Simulation summary

At the r²SCAN+D3(BJ) level, C16H10ZnN4O2 (space group P-1, #2) (remark: doubtful: it relaxed to a cell whose proportions differ from the given one's by over 8%) shows a formation energy from the elements of -0.14 eV/atom.
At the r²SCAN+U level, MoO(OH) (space group I4/m) shows a formation energy from the elements of -1.54 eV/atom.
According to r2SCAN, NaClF6 (space group C2/m, #12) has a formation energy from the elements of -1.19 eV/atom.
At the r²SCAN+rVV10 level, NpAuFrTe3 (space group Cmcm, #63) shows a formation energy from the elements of -0.99 eV/atom.
At the r2SCAN level, Sn2Pd9La (space group P4/mmm, #123) shows a formation energy from the elements of -0.59 eV/atom.
At the r2SCAN level, WZnN2 (space group P63/mmc, #194) shows a formation energy from the elements of -0.41 eV/atom.
According to AM05, Si3Ge2Sn (space group Imm2, #44) has a formation energy from the elements of 0.09 eV/atom.
According to MACE-MPA-0 (machine-learned potential), FeZrSi (space group P4/nmm, #129) (remark: doubtful: it relaxed to a cell whose proportions differ from the given one's by over 8%) has a formation energy from the elements of -0.75 eV/atom.
At the r2SCAN level, InMgSi (space group P-1, #2) shows a formation energy from the elements of -0.04 eV/atom.
According to PBE+D3, chromium gallium carbide (space group P63/mmc, #194) has a formation energy from the elements of -0.17 eV/atom.
At the PET-OMat-S (machine-learned potential) level, GdC2 (space group C2/c) shows a formation energy from the elements of -0.28 eV/atom. In experiments on GdC2 (I4/mmm), the formation enthalpy is -25 kcal/mol (298 K).
According to r2SCAN, AlCo4 (space group I4/m, #87) has a formation energy from the elements of -0.12 eV/atom.
At the r2SCAN level, Zn6Co6Y (space group Immm, #71) shows a formation energy from the elements of -0.15 eV/atom.
At the r²SCAN-L level, Nb2Mg3Se8 (space group C2/m, #12) (remark: doubtful: it includes the strain energy of another functional's geometry) shows a formation energy from the elements of -0.94 eV/atom.
According to PBEsol, rhombohedral lanthanum ferrite (remark: doubtful) has a formation energy from the elements of -2.51 eV/atom. In experiments on LaFeO3 (Pnma), the formation enthalpy is -1351 kJ/mol (compiled experimental thermochemistry).
According to r2SCAN, V2YLuO8 (space group I-4m2, #119) has a formation energy from the elements of -3.27 eV/atom.
According to PBEsol, CuAg7 (space group Fmmm, #69) has a formation energy from the elements of 0.04 eV/atom.
According to r2SCAN, Ga4OSe5 (space group P1, #1) has a formation energy from the elements of -0.86 eV/atom.
At the HSEsol level, PtSr3O4 (space group Pmma, #51) shows a formation energy from the elements of -2.36 eV/atom.
At the PBE0 level, alpha-copper gallium oxide shows a formation energy from the elements of -1.44 eV/atom.
According to r2SCAN, Ga3RhLa2 (space group Fmmm, #69) has a formation energy from the elements of -0.78 eV/atom.
According to r2SCAN, In3Fe2La3 (space group C2/m, #12) has a formation energy from the elements of -0.30 eV/atom.
At the r2SCAN level, Rh4ZrLa2Sb3 (space group P-4m2, #115) shows a formation energy from the elements of -0.98 eV/atom.
According to r²SCAN+U, Ga4Sc2FeCu5O13 (space group P-6m2, #187) has a formation energy from the elements of -1.96 eV/atom.